Calculated properties

La4Sn3 in I-43d
functional: DFT-r2SCAN
modulus of rigidity (G): 28.5 GPa
Young's modulus E: 71.4 GPa
Poisson's ratio: 0.25
crystallographic density Dx: 6.34 g/cm^3
hydrostatic bulk modulus: 48.4 GPa
universal anisotropy index (5G_V/GR + KV/KR − 6): 0.26

Ca2Au3 in Immm
functional: DFT-r2SCAN
modulus of rigidity (G): 23.8 GPa
Young's modulus E: 64.1 GPa
Poisson's ratio: 0.34
crystallographic density Dx: 9.65 g/cm^3
hydrostatic bulk modulus: 67.8 GPa
universal anisotropy index (5G_V/GR + KV/KR − 6): 0.69

Ni8N in Fm-3m
functional: DFT-r2SCAN
modulus of rigidity (G): 68.4 GPa
Young's modulus E: 186 GPa
Poisson's ratio: 0.36
crystallographic density Dx: 8.80 g/cm^3
hydrostatic bulk modulus: 220 GPa
universal anisotropy index (5G_V/GR + KV/KR − 6): 0.16

β-PbO2 in P42/mnm
functional: DFT-r2SCAN
modulus of rigidity (G): 49 GPa

Y2Sc2Si2C in I4/mmm
functional: DFT-r2SCAN
modulus of rigidity (G): 70.5 GPa
Young's modulus E: 169 GPa
Poisson's ratio: 0.20
crystallographic density Dx: 3.88 g/cm^3
hydrostatic bulk modulus: 92.9 GPa
universal anisotropy index (5G_V/GR + KV/KR − 6): 0.24

CuMg30AlO32 in P4/mmm
functional: DFT-r2SCAN
modulus of rigidity (G): 127 GPa
Young's modulus E: 305 GPa
Poisson's ratio: 0.20
crystallographic density Dx: 3.72 g/cm^3
hydrostatic bulk modulus: 168 GPa
universal anisotropy index (5G_V/GR + KV/KR − 6): 0.21

Ca3W2N6 in I4/mmm
functional: DFT-r2SCAN
modulus of rigidity (G): 64.3 GPa
Young's modulus E: 169 GPa
Poisson's ratio: 0.32
crystallographic density Dx: 6.39 g/cm^3
hydrostatic bulk modulus: 149 GPa
universal anisotropy index (5G_V/GR + KV/KR − 6): 1.3

Cu3SiSe2S2 in C2
functional: DFT-r2SCAN
modulus of rigidity (G): 30.0 GPa
Young's modulus E: 80.1 GPa
Poisson's ratio: 0.34
crystallographic density Dx: 4.84 g/cm^3
hydrostatic bulk modulus: 82.0 GPa
universal anisotropy index (5G_V/GR + KV/KR − 6): 0.98

wurtzite InAs
functional: r2SCAN+rVV10
modulus of rigidity (G): 28.0 GPa
Young's modulus E: 72.6 GPa
Poisson's ratio: 0.30
crystallographic density Dx: 5.60 g/cm^3
hydrostatic bulk modulus: 59.9 GPa
universal anisotropy index (5G_V/GR + KV/KR − 6): 0.24
observed: InAs (F-43m): shear modulus 29.5 GPa (isotropic average of measured elastic constants), Young's modulus 76 GPa (polycrystal), Poisson's ratio 0.28 (polycrystal); InAs (zincblende, F-43m): density 5.67 g/cm³ (300 K), bulk modulus 60 GPa

MgTi2O4 in P1
functional: r2SCAN+U
modulus of rigidity (G): 57.0 GPa
Young's modulus E: 153 GPa
Poisson's ratio: 0.35
crystallographic density Dx: 3.91 g/cm^3
hydrostatic bulk modulus: 166 GPa
universal anisotropy index (5G_V/GR + KV/KR − 6): 1.1
observed: MgTi2O4 (spinel, Fd-3m): density 4.05 g/cm³ (pycnometry)

SrYNi2As2 in P-3m1
functional: DFT-r2SCAN
modulus of rigidity (G): 48.4 GPa
Young's modulus E: 124 GPa
Poisson's ratio: 0.28
crystallographic density Dx: 6.21 g/cm^3
hydrostatic bulk modulus: 89.7 GPa
universal anisotropy index (5G_V/GR + KV/KR − 6): 0.18

CrFe2 in P-3m1
functional: DFT-r2SCAN
modulus of rigidity (G): 98.9 GPa
Young's modulus E: 253 GPa
Poisson's ratio: 0.28
crystallographic density Dx: 7.91 g/cm^3
hydrostatic bulk modulus: 191 GPa
universal anisotropy index (5G_V/GR + KV/KR − 6): 0.37

ordered Hf0.5Zr0.5O2 in I41md
functional: DFT-r2SCAN
modulus of rigidity (G): 103 GPa
Young's modulus E: 268 GPa
Poisson's ratio: 0.30
crystallographic density Dx: 7.27 g/cm^3
hydrostatic bulk modulus: 216 GPa
universal anisotropy index (5G_V/GR + KV/KR − 6): 1.8

AgSn2GeTe4 in P2/m
functional: r2SCAN+rVV10
modulus of rigidity (G): 27.0 GPa
Young's modulus E: 69.6 GPa
Poisson's ratio: 0.29
crystallographic density Dx: 6.89 g/cm^3
hydrostatic bulk modulus: 54.7 GPa
universal anisotropy index (5G_V/GR + KV/KR − 6): 1.5

Fe3Rh2Ir4 in C2/m
functional: DFT-r2SCAN
modulus of rigidity (G): 135 GPa
Young's modulus E: 346 GPa
Poisson's ratio: 0.28
crystallographic density Dx: 15.6 g/cm^3
hydrostatic bulk modulus: 264 GPa
universal anisotropy index (5G_V/GR + KV/KR − 6): 0.67

antiperovskite Fe3PdN
functional: DFT-r2SCAN
modulus of rigidity (G): 51 GPa
Young's modulus E: 141 GPa

FeGeF4 in C2/c
functional: r2SCAN+U+rVV10
modulus of rigidity (G): 12.4 GPa
Young's modulus E: 32.2 GPa
Poisson's ratio: 0.30
crystallographic density Dx: 4.08 g/cm^3
hydrostatic bulk modulus: 16.1 GPa
universal anisotropy index (5G_V/GR + KV/KR − 6): 25

Hg6SnP4Cl6 in P213
functional: DFT-r2SCAN
modulus of rigidity (G): 18.5 GPa
Young's modulus E: 49.0 GPa
Poisson's ratio: 0.32
crystallographic density Dx: 6.42 g/cm^3
hydrostatic bulk modulus: 46.1 GPa
universal anisotropy index (5G_V/GR + KV/KR − 6): 0.50

Y3Ag in P4/mmm
functional: DFT-r2SCAN
modulus of rigidity (G): 30.4 GPa
Young's modulus E: 75.8 GPa
Poisson's ratio: 0.24
crystallographic density Dx: 5.36 g/cm^3
hydrostatic bulk modulus: 49.4 GPa
universal anisotropy index (5G_V/GR + KV/KR − 6): 0.19

C9H14O3 in P-1
functional: r2SCAN+rVV10
modulus of rigidity (G): 5.3 GPa
Young's modulus E: 14.0 GPa
Poisson's ratio: 0.32
crystallographic density Dx: 1.27 g/cm^3
hydrostatic bulk modulus: 12.3 GPa
universal anisotropy index (5G_V/GR + KV/KR − 6): 1.7

PtInGe in R-3m
functional: DFT-r2SCAN
modulus of rigidity (G): 24.8 GPa
Young's modulus E: 69.4 GPa
Poisson's ratio: 0.40
crystallographic density Dx: 10.6 g/cm^3
hydrostatic bulk modulus: 114 GPa
universal anisotropy index (5G_V/GR + KV/KR − 6): 0.04

Cu2CdGeTeSe3 in Cm
functional: r2SCAN+rVV10
modulus of rigidity (G): 24 GPa
Young's modulus E: 63 GPa

Bi5O2S5 in C2/m
functional: DFT-r2SCAN
modulus of rigidity (G): 17.3 GPa
Young's modulus E: 46.0 GPa
Poisson's ratio: 0.33
crystallographic density Dx: 7.45 g/cm^3
hydrostatic bulk modulus: 42.9 GPa
universal anisotropy index (5G_V/GR + KV/KR − 6): 2.9

Sc2CoAgSn2 in P3m1
functional: DFT-r2SCAN
modulus of rigidity (G): 43.9 GPa
Young's modulus E: 112 GPa
Poisson's ratio: 0.27
crystallographic density Dx: 6.82 g/cm^3
hydrostatic bulk modulus: 79.4 GPa
universal anisotropy index (5G_V/GR + KV/KR − 6): 0.50